Within r2SCAN, Mn7Co (space group Im-3m) is found to have a site-resolved magnetic moment (Co) of 1.80 μB. RbLiPuCl6 (space group P-31c) was studied in r2SCAN+rVV10, where its site-resolved magnetic moment (Pu) equals 3.85 μB. Within r2SCAN, ZnInF6 (space group R-3) is found to have a site-resolved magnetic moment (Zn) of 0.29 μB. Within r2SCAN+rVV10, Ba6Pd2Ga (space group Fmmm) is found to have a site-resolved magnetic moment (Ga) of 0.13 μB. Within r2SCAN, ScPaV2O8 (space group I-4) is found to have a site-resolved magnetic moment (Pa) of 0.11 μB. Cu2AlBr6 (space group Ibam) was studied in r2SCAN+rVV10, where its site-resolved magnetic moment (Cu) equals 0.32 μB. Within r2SCAN+U, K2MnNb6Cl18 (space group R-3) is found to have a site-resolved magnetic moment (Mn) of 4.55 μB. Within r2SCAN, ScV2Fe9 (space group R-3m) is found to have a site-resolved magnetic moment (Sc) of -0.46 μB and a site-resolved magnetic moment (V) of -2.37 μB. Within r2SCAN+rVV10, Eu3CdO (space group Pm-3m) is found to have a site-resolved magnetic moment (Eu) of 6.72 μB, a site-resolved magnetic moment (Cd) of 0.23 μB and a site-resolved magnetic moment (O) of -0.09 μB. Within r2SCAN+rVV10, Ba2Ag2NpS5 (space group C2/m) is found to have a site-resolved magnetic moment (Np) of 2.98 μB. Cs3UF6 (space group C2/m) was studied in r2SCAN+U, where its site-resolved magnetic moment (U) equals 2.48 μB. Within r2SCAN+rVV10, Sr3P (space group Pnma) is found to have a site-resolved magnetic moment (P) of 0.07 μB. Within r2SCAN, Fe14CoGa (space group Cmmm) is found to have a site-resolved magnetic moment (Co) of 1.96 μB and a site-resolved magnetic moment (Ga) of -0.12 μB. Within r2SCAN, MnCoB (space group Pnma) is found to have a site-resolved magnetic moment (Mn) of 3.11 μB, a site-resolved magnetic moment (Co) of 1.51 μB and a site-resolved magnetic moment (B) of -0.17 μB. Mg2V(PO4)(P2O7) (space group P21/c) was studied in r2SCAN+U, where its site-resolved magnetic moment (V) equals 1.53 μB. CoNi8Ir2 (space group C2/m) was studied in r2SCAN, where its site-resolved magnetic moment (Co) equals 2.09 μB and its site-resolved magnetic moment (Ir) equals 0.57 μB. Within r2SCAN, Sc4RuIr (space group P4/mmm) is found to have a site-resolved magnetic moment (Ir) of 0.11 μB. CrNi5Pd2 (space group I4/mmm) was studied in r2SCAN, where its site-resolved magnetic moment (Cr) equals 2.42 μB and its site-resolved magnetic moment (Pd) equals 0.16 μB. Within r2SCAN, Co4Ni15Ir (space group P4/mmm) is found to have a site-resolved magnetic moment (Ir) of 0.70 μB. Within r2SCAN, FePd6Cu2 (space group C2/m) is found to have a site-resolved magnetic moment (Fe) of 3.54 μB and a site-resolved magnetic moment (Cu) of 0.05 μB. SrFeCoSi2 (space group I-4m2) was studied in r2SCAN, where its site-resolved magnetic moment (Fe) equals 1.41 μB and its site-resolved magnetic moment (Co) equals -0.75 μB. NiMn5Cl12 (space group C2/m) was studied in r2SCAN+U+rVV10, where its site-resolved magnetic moment (Ni) equals -1.69 μB. plutonium trifluoride (PuF3) (space group P63/mmc) was studied in r2SCAN, where its site-resolved magnetic moment (Pu) equals 4.47 μB. Within r2SCAN, YbNi4Au (space group F-43m) is found to have a site-resolved magnetic moment (Yb) of 0.53 μB and a site-resolved magnetic moment (Ni) of 0.49 μB. Within r2SCAN+U+rVV10, CsAg4Mn3Cl12 (space group R32) is found to have a site-resolved magnetic moment (Mn) of 4.31 μB. MgMn2Se4 (space group Fd-3m) was studied in r2SCAN, where its site-resolved magnetic moment (Mn) equals 4.00 μB and its site-resolved magnetic moment (Se) equals -0.10 μB. K3Mn4F12 (space group Im-3m) was studied in r2SCAN+U, where its site-resolved magnetic moment (Mn) equals 4.08 μB and its site-resolved magnetic moment (F) equals 0.04 μB. Laves phase U2Fe3Ge (space group P63/mmc) was studied in r2SCAN, where its site-resolved magnetic moment (U) equals -1.77 μB and its site-resolved magnetic moment (Fe) equals 2.33 μB. Experimentally, it has an ordered moment of 0.5 μB (hexagonal ternary Laves phase with Kagome lattice, for U, earlier magnetization measurements). RbKPuBr6 (space group Cc) was studied in r2SCAN+U, where its site-resolved magnetic moment (Pu) equals 4.03 μB. Li2NiNpO6 (space group P1) was studied in r2SCAN+U, where its site-resolved magnetic moment (Ni) equals 1.06 μB and its site-resolved magnetic moment (Np) equals 0.09 μB. ZrTiCo2 (space group Fm-3m) was studied in r2SCAN, where its site-resolved magnetic moment (Zr) equals -0.19 μB, its site-resolved magnetic moment (Ti) equals -0.35 μB and its site-resolved magnetic moment (Co) equals 1.47 μB. BaAgHgF6 (space group P1) was studied in r2SCAN, where its site-resolved magnetic moment (Ag) equals 0.56 μB.